Reported measurements

compound & method & cell volume [Å³] \\
\hline
Cu3SbS4 (famatinite, I-42m, 16 atoms per cell, 300 K) & experiment & 312 \\
C14H13N2S2 (P-1, 62 atoms per cell, 133 K, diffraction) & experiment & 654 \\
CaCu3Ti4O12 (A-site ordered cubic perovskite, Im-3, 40 atoms per cell, powder XRD with internal Si standard) & experiment & 404 \\
LuH3 (LaF3 type (tysonite), P63/mmc, Z = 2) & experiment & 71 \\